First-principles data

PaCdI2F6 (space group Cmmm, orthorhombic) was studied in r2SCAN+rVV10, where its absorptive part of the interband relative permittivity at 0.5 eV equals 0.19, its absorptive part of the interband relative permittivity at 0.75 eV equals 0.05, its absorptive part of the interband relative permittivity at 1 eV equals 0.05, its absorptive part of the interband relative permittivity at 1.25 eV equals 0.03, its absorptive part of the interband relative permittivity at 1.5 eV equals 0.03 and its absorptive part of the interband relative permittivity at 2 eV equals 0.10. VAl2F9 (space group P-3m1, trigonal) was studied in r2SCAN + spin-orbit coupling, where its orbital contribution to the V magnetic moment with spins oriented along [−0.01 −0.01 1] equals -0.028 μB. The (10-12) surface of YHf2N3 (space group P-3m1) was studied in r2SCAN, where its specific surface energy equals 1.54 J/m^2. Within r2SCAN, an isolated Ag impurity in Al3Ti (space group I4/mmm, tetragonal) (remark: it replaces Al) is found to have a solution enthalpy at the solid solubility limit of 0.34 eV and a misfit volume ΔV of 2.3 Å³ per solute atom. CrBr3 (space group R-3) (at 300 K) was studied in r2SCAN+U+rVV10, where its median group velocity of heat-carrying phonons along the direction of highest thermal conductivity equals 1.5 km/s and its τ_median of heat carriers along the axis of largest κ equals 13 ps. ScKGeCl6 (space group P-31c, trigonal) was studied in r2SCAN+rVV10, where its principal EFG component Vzz at the K site equals -0.33 ×10²¹ V/m², its K-site field-gradient asymmetry parameter equals 0.00, its K quadrupolar coupling constant CQ (absolute value) equals 0.485 MHz, its frequency of the uppermost K NQR line equals 0.243 MHz, its principal EFG component Vzz at the Sc site equals -0.08 ×10²¹ V/m² and its Sc-site field-gradient asymmetry parameter equals 0.00. OsCs2O5 (space group Fmm2, orthorhombic) (without spin polarization) was studied in r2SCAN, where its crystallographic density Dx equals 4.60 g/cc and its cohesive energy equals 4.42 eV atom⁻¹. Holes in diamond cubic Si (space group Fd-3m) was studied in HSE06 + spin-orbit coupling, where its S (900 K, doping 1e+18 cm⁻³) equals 632 μV/K, its S (900 K, doping 1e+19 cm⁻³) equals 457 μV/K, its S (900 K, doping 1e+20 cm⁻³) equals 263 μV/K and its S (900 K, doping 1e+21 cm⁻³) equals 99 μV/K. Within r2SCAN, ThSm2S5 (space group Pnma, orthorhombic) is found to have a stiffness coefficient c11 of 112 GPa, a stiffness coefficient c12 of 52.6 GPa, a stiffness coefficient c13 of 52.8 GPa, a stiffness coefficient c22 of 152 GPa, a stiffness coefficient c23 of 48.0 GPa and a stiffness coefficient c33 of 128 GPa. Zr3Cu3Zn8 (space group Immm) was studied in r2SCAN, where its absorptive part of the interband relative permittivity at 3 eV equals 10 and its absorptive part of the interband relative permittivity at 5 eV equals 13. AlB2-type ZrB2 (space group P6/mmm) was studied in r2SCAN+D3, where its cell volume per atom equals 10.2 Å^3/atom. Measurements on it find a volume of 10.18 Å³/atom (diffraction). Titanium on the strontium site (Ti_Sr) in cubic TiSrO3 was studied in r2SCAN with HSE06 band edges (remark: further charges may be stable; The perfect crystal gains by a distortion that a defect or a carrier set off in another calculation, so it is probably unstable at 0 K, and these numbers are for the undistorted form), where its ZPL energy for hole capture by the +1 charge state equals 2.64 eV, its lattice reorganization energy λ (h⁺ capture, initial q = +1) equals 0.85 eV, its mean phonon energy of the q → q + 1 hole-capture transition with q = +1 equals 68 meV, its HR factor S, lower limit (h⁺ capture, charge state +1) equals 12.6, its classical energy barrier for hole capture by multiphonon emission at charge +1 equals 0.93 eV and its peak photon energy emitted if hole capture by the +1 charge state is radiative equals 1.78 eV.